At the r²SCAN+rVV10 level, Ca2Os2I [P63/mmc] shows a number of electrons in occupied 5d states per Os atom of 7.1, an Os 5d-band center vs. E<sub>F</sub> (occupied states) of -3.28 eV, a number of electrons in occupied 5p states per I atom of 5.7 and an I 5p-band center vs. E<sub>F</sub> (occupied states) of -4.91 eV. At the r2SCAN meta-GGA level, BaMg<sub>4</sub>Ga<sub>4</sub> [P4<sub>2</sub>/nmc] shows a minimum Ga–Ga interatomic distance of 2.46 Å, a first-neighbor distance r(Mg–Ga) of 2.75 Å and a first-neighbor distance r(Ba–Ga) of 3.73 Å. According to PBE0, the complex formed by F on the O site and an O-site vacancy (F<sub>O</sub>–V<sub>O</sub>) in ferroelectric orthorhombic hafnium oxide has a metastable (-1/-2) charge transition level above the VBM of 5.76 eV and a metastable (-2/-3) charge transition level above the VBM of 5.69 eV. At the HSE06 hybrid DFT level, Ba3SrCa4Re8O24 [P1] shows a calculated bandgap of 3.35 eV. According to r²SCAN+U, Sr<sub>2</sub>Co(SeO<sub>3</sub>)<sub>2</sub>Cl<sub>2</sub> [P2<sub>1</sub>/c] has a shear modulus of 27.8 GPa, a Young's modulus E of 72.1 GPa, a Poisson's ratio of 0.30, a D<sub>calc</sub> of 4.35 g/cm³, an inverse volume compressibility of 58.2 GPa and a universal elastic anisotropy index of 0.69. According to r²SCAN with spin–orbit coupling, ZrTi<sub>2</sub>Ni<sub>4</sub>As<sub>4</sub> [Pm] (remark: The undoped crystal's own electrons and holes change the coefficient by 10 μV/K or more up to 10²¹ per cm³ at 300 K, up to 10²¹ at 600 K and up to 10²¹ at 900 K, and the second set's often at heavier doping and lower temperature too. Those values, of which some even have their sign reversed, hang on the overlap, and on giving electrons and holes the same relaxation time. r2SCAN can close a real gap. HSE06 gives these bands no gap) has an intrinsic Seebeck coefficient along the direction of highest electrical conductivity at 300 K of 33 μV/K, an intrinsic Seebeck coefficient along the direction of highest electrical conductivity at 600 K of 46 μV/K, an intrinsic Seebeck coefficient along the direction of highest electrical conductivity at 900 K of 46 μV/K, a thermoelectric power of the undoped crystal along its second-best conducting axis at 300 K of -38 μV/K, a thermoelectric power of the undoped crystal along its second-best conducting axis at 600 K of -57 μV/K and a thermoelectric power of the undoped crystal along its second-best conducting axis at 900 K of -61 μV/K. According to r2SCAN meta-GGA, Ba<sub>5</sub>Ta<sub>4</sub>O<sub>14</sub> [C2/m] has an atomic volume of 15.5 Å^3/atom. At the SevenNet-l3i5+D3(BJ) (machine-learned potential) level, Pb<sub>2</sub>TiSnO<sub>6</sub> [P4/mmm] shows an E<sub>f</sub> of -1.90 eV atom⁻¹. According to r2SCAN meta-GGA, ZrTi<sub>2</sub>CuCd<sub>2</sub> [I4/mmm] (using the ZrTi<sub>2</sub>CuIn<sub>2</sub> cell parameters) has an average nearest-neighbor distance of 2.871 Å and a Cd-site bond length averaged over the 12 nearest neighbours of 3.024 Å. At the r²SCAN+rVV10 level, Rb3MgBr5 [I4/mcm] shows a main component V<sub>zz</sub> of the EFG tensor at Mg of -0.41 ×10²¹ V/m², an asymmetry parameter of the electric field gradient at Mg of 0.00, a modulus of the magnesium nuclear quadrupole coupling e²Qq/h of 1.97 MHz and a highest Mg NQR frequency of 0.591 MHz. At the r²SCAN with HSE06 band edges level, Ni on the Cu site (Ni<sub>Cu</sub>) in wurtzite-stannite Cu<sub>2</sub>HgSiS<sub>4</sub> shows a (+1/0) charge transition level above the VBM of 0.85 eV, a (+1/0) charge transition level below the CBM of 0.78 eV, a (0/-1) charge transition level above the VBM of 1.60 eV and a (0/-1) charge transition level below the CBM of 0.04 eV. At the r2SCAN meta-GGA level, PtGeSb [P2<sub>1</sub>/c] shows a B<sub>0</sub> of 122 GPa. At the r2SCAN meta-GGA level, SrPd<sub>2</sub>As<sub>2</sub> [P4/nmm] shows a shear modulus of 30.2 GPa, a Young's modulus E of 82.0 GPa, a Poisson's ratio of 0.36, a D<sub>calc</sub> of 7.48 g/cm³, an inverse volume compressibility of 95.5 GPa and a universal elastic anisotropy index of 0.16. According to r²SCAN+rVV10 with HSE06 band edges, Re on Mo's site in 3R-MoSe2 [R3m] has a no. of unpaired electrons for defect charge +1 of 0.00 and a no. of unpaired electrons for defect charge 0 of 1. At the r²SCAN+rVV10 shifted to the HSE06 gap level, C4H6NO5Rh [P21/c] shows a long-wavelength refractive index of 2.07, a high-frequency dielectric constant of 4.27, a refractive index at a wavelength of 589 nm of 2.35, a zero-frequency electronic birefringence Δn(0) of 0.827, a Δn(589 nm) of 1.343 and an E<sub>onset</sub> (direct absorption, α = 1/μm) of 2.43 eV. According to r²SCAN+rVV10, Ba<sub>4</sub>SbTeI<sub>2</sub> [P2/m] has an atomic volume of 43.5 Å^3/atom. At the PET-OMat-S (machine-learned potential) level, Ag2CdSiSeTe3 [Cm] (-3.6% biaxial strain in the (100) plane) (remark: without LO-TO splitting) shows an ω<sub>max</sub>(Γ) of 375 1/cm. At the SevenNet-0 (machine-learned potential) level, B<sub>3</sub>GaSb<sub>4</sub> [P3m1] shows an atomic volume of 20.5 Å^3/atom. At the r²SCAN with HSE06 band edges level, Nd on the Na site (Nd<sub>Na</sub>) in Rb<sub>2</sub>NaAl<sub>6</sub>F<sub>21</sub> [C2] (under the most favorable growth conditions for the defect) (remark: further charges may be stable; By its imaginary polar vibration the perfect crystal would distort at 0 K, and these numbers are for the undistorted form) shows a formation energy ΔE<sub>f</sub> with the Fermi level at the center of the bandgap of -2.62 eV. At the r2SCAN meta-GGA level, zirconium monoarsenide [Fm-3m] shows an atomic volume of 20.3 Å^3/atom. In experiments on ZrAs (P63/mmc), the volume is 20.16 Å³/atom (diffraction). At the r²SCAN+U level, Cu<sub>3</sub>AsO<sub>3</sub> [R3c] (without spin polarization) shows an atomic volume of 14.8 Å^3/atom. At the r2SCAN meta-GGA level, orthorhombic LaEuPt₂ [No. 38] shows a modulus of the europium nuclear quadrupole coupling e²Qq/h of 25.8 MHz and a highest Eu NQR frequency of 7.13 MHz. At the r2SCAN meta-GGA level, cobalt digermanide [Cmce] shows an E<sub>f</sub> of -0.01 eV atom⁻¹. At the r²SCAN+rVV10 level, the InAs (100) [F-43m]/MgGeAs<sub>2</sub> (001) [I-42d] interface shows a minimum atom–atom separation across the interface of 2.44 Å. At the r2SCAN meta-GGA level, the (001) facet of TaW<sub>2</sub>Mo [Immm] (outermost layer TaMo, subsurface 2 W) shows a WF of 4.66 eV. According to r2SCAN meta-GGA, silicon diselenide [P3<sub>2</sub>21] has an atomic volume of 25.7 Å^3/atom. Experimentally, SiSe2 (Ibam) has a volume of 28.28 Å³/atom (diffraction). According to r2SCAN meta-GGA, Rb<sub>3</sub>Ba<sub>5</sub>TiNb<sub>3</sub>O<sub>15</sub>(O<sub>2</sub>) [P1] has a net magnetization of 0.00 Bohr magnetons per atom. According to r²SCAN with spin–orbit coupling, NiMn<sub>2</sub>Te<sub>4</sub> [Fd-3m] has a Ni orbital moment for magnetization along the a axis of 0.083 μB, a Mn orbital moment for magnetization along the a axis of 0.040 μB and a Te orbital moment for magnetization along the a axis of 0.012 μB. At the r2SCAN meta-GGA level, cobalt sulfarsenide [Pca2<sub>1</sub>] (remark: without LO-TO splitting) shows an ω<sub>max</sub>(Γ) of 407 1/cm. According to HSE06 hybrid DFT, Na8Pd4TeS7 [P1] has a calculated bandgap of 1.80 eV. At the MACE-MPA-0 (machine-learned potential) level, TaW3 [P2/m] shows an E<sub>f</sub> of -0.08 eV atom⁻¹. At the r²SCAN+U level, Mg<sub>30</sub>CoCrO<sub>32</sub> [P4/mmm] shows an average Bader volume of Mg of 4.5 Å³, an average Bader volume of Co of 10.9 Å³, an average Bader volume of Cr of 7.7 Å³ and an average Bader volume of O of 13.9 Å³.